Simulation summary

manganese metavanadate [No. 162] / HSE06 / computed least direct gap: 1.69 eV; vs experiment: MnV2O6 (C2/m): smallest direct gap = 1.44 eV (powder, diffuse reflectance)
Hf4CuGaC2 [P-6m2] / r2SCAN / states at the Fermi level: 0.50 per eV per atom